NdS (100) (Fm-3m)/LaZn5 (10-10) (P6/mmm) interface by r2SCAN+rVV10 → work per unit area to separate the interface into two free surfaces 1.41 J/m2, minimum interfacial distance 2.40 Å, contact potential -1.81 eV
Sr-Rh-Sn compound Sr2RhSn2 (C2/m, No. 12) by r2SCAN meta-GGA → mean Bader effective charge QB of Sr 1.34 e, mean Bader effective charge QB of Rh -1.19 e, mean Bader effective charge QB of Sn -0.75 e
HfMoTiN3 (P-3m1) by r2SCAN meta-GGA → mass density 9.684 g/cm3, mean NN distance 2.163 Å, lattice parameter a 3.100 Å, c 15.02 Å, mean Mo-site bond distance (CN = 6) 2.207 Å
C12H18MnO14S2 (P-1, No. 2) by r2SCAN+U+rVV10 → ratio of bulk modulus to shear modulus 2.27, speed of longitudinal sound waves 4.27 km s⁻¹, transverse sound velocity 2.25 km s⁻¹, average sound velocity 2.51 km s⁻¹, ΘD 352 K, minimum lattice thermal conductivity 1.1 W m-1 K-1
calcium manganese tantalum oxide Ca2MnTa2O8 (C2/c, No. 15) by r2SCAN+U (remark: without LO-TO splitting) → maximum zone-center phonon frequency (no LO-TO splitting) 798 cm^-1
Ti-Fe-Ir compound Ti6FeIr (I4/mmm, No. 139) by r2SCAN meta-GGA → formation enthalpy -0.30 eV atom⁻¹
titanium molybdenum selenide Ti4MoSe4 (I4/m, No. 87) by r2SCAN meta-GGA (remark: metallic, and in good metals electrons carry most of the heat) → ratio of bulk modulus to shear modulus 1.65, speed of longitudinal sound waves 5.26 km s⁻¹, transverse sound velocity 3.05 km s⁻¹, average sound velocity 3.38 km s⁻¹, ΘD 384 K, minimum lattice thermal conductivity 0.92 W m-1 K-1
Sr-Ca-In-Bi compound Sr2CaIn2Bi4 (C2/m, No. 12) by r2SCAN+rVV10 → orbital-resolved DOS at EF for Sr 4d (eV⁻¹ per Sr atom) 0.14, orbital-resolved DOS at EF for Ca 3d (eV⁻¹ per Ca atom) 0.13, orbital-resolved DOS at EF for In 5s (eV⁻¹ per In atom) 0.21, orbital-resolved DOS at EF for In 5p (eV⁻¹ per In atom) 0.11, orbital-resolved DOS at EF for Bi 6s (eV⁻¹ per Bi atom) 0.024, orbital-resolved DOS at EF for Bi 6p (eV⁻¹ per Bi atom) 0.24
yttrium iridium oxide Y2IrO6 (P42/mnm, No. 136) by r2SCAN and HSE06 → ion-clamped dielectric constant 5.58, lattice contribution to the permittivity ε_latt 16.4, refractive index n 2.36, Δn 0.029, reflectance in the transparent region below the gap 0.164, electronic polarizability volume 17.5 Å³ per formula unit
scandium(III) selenide (C2/c, No. 15), at 300 K by r2SCAN meta-GGA → median MFP of heat-carrying phonons 38 nm, median phonon group velocity (heat-carrying modes) 2.4 km s⁻¹, median τ of heat-carrying phonons 14 ps
Cs2GeSe4 (C2/m) by r2SCAN+rVV10 → energy above hull (E_hull) 0.0 meV/atom, cohesive energy 3.29 eV atom⁻¹, mass density 4.36 g/cm3; vs observed: Cs2GeSe4 (monoclinic): density = 4.34 g/cm³ (single crystal, calculated from X-ray cell)
PtGeTe (Pca21, No. 29) by r2SCAN meta-GGA → bulk modulus B 119 GPa
Y2C (0001) (R-3m)/SrSb2O6 (11-20) (P-31m) interface by r2SCAN+rVV10 → minimum interfacial distance 2.17 Å, interfacial dipole -0.21 eV
calcium gallium bismuth arsenide Ca2GaBiAs (P21/m, No. 11) by r2SCAN+rVV10 → avg. Bader vol. (Ca) 15.6 Å³, avg. Bader vol. (Ga) 25.4 Å³, avg. Bader vol. (Bi) 47.8 Å³, avg. Bader vol. (As) 37.1 Å³
Ca2Cu(SeO2Cl)2(SeO3)2 (P-1, No. 2) by r2SCAN+U → maximum integrated spin magnetization within an atomic sphere 0.71 μB
CaZrH6 (Fm-3m) by HSE06 hybrid DFT → calculated lowest direct bandgap 3.682 eV, directional harmonic mean hole mass ⟨1/mh*⟩⁻¹ 0.921 mₑ
beta-VTeO4 (P21/c) by r2SCAN meta-GGA → average volume per atom 13.5 Å^3/atom; vs observed: volume = 13.41 Å³/atom (diffraction)
Na2MnCrTe4 (P2/m) by HSE06 hybrid DFT → calculated band gap in one spin channel 2.05 eV
niobium molybdenum nitride NbMoN2 (R-3m, No. 166) by DFT (PBEsol) → calculated E_gap 0.00 eV
Rb2TeCl4I2 (I4/m, No. 87) by PET-OMat-S (machine-learned potential) → elastic tensor component C44 3.78 GPa, νH 0.255, isotropic aggregate VP 1.743 km s⁻¹, transverse sound velocity vt of the polycrystalline aggregate 1.000 km s⁻¹, Debye temperature ΘD from the average sound velocity 97.07 K
cubic sodium bismuthide, electrons by r2SCAN with spin–orbit coupling (remark: The undoped crystal's own electrons and holes change the coefficient by 10 μV/K or more up to 10¹⁸ per cm³ at 300 K, up to 10¹⁸ at 600 K and up to 10¹⁹ at 900 K, and the second set's often at heavier doping and lower temperature too. Those values hang on the gap, and on giving electrons and holes the same relaxation time. r2SCAN can close a real gap. HSE06 gives these bands no gap) → Seebeck coefficient α for a doping density of 1e+18/cm³ at 900 K -86 uV/K, Seebeck coefficient α for a doping density of 1e+19/cm³ at 900 K -111 uV/K, Seebeck coefficient α for a doping density of 1e+20/cm³ at 900 K -131 uV/K
SrCa7Mn6Ti2O23 (P1) by HSE06 hybrid DFT → calculated band gap in one spin channel 3.79 eV
Cmc21 Mg2PN3(100) on I-42d CuAlTe2(110) by r2SCAN+rVV10 → work per unit area to separate the interface into two free surfaces 0.656 J/m2, minimum interfacial distance 1.87 Å, interfacial dipole -1.85 eV
Cs3RhCl6 (C2/m) by r2SCAN+rVV10 → mean Bader effective charge QB of Cs 0.87 e, mean Bader effective charge QB of Rh 1.04 e, mean Bader effective charge QB of Cl -0.61 e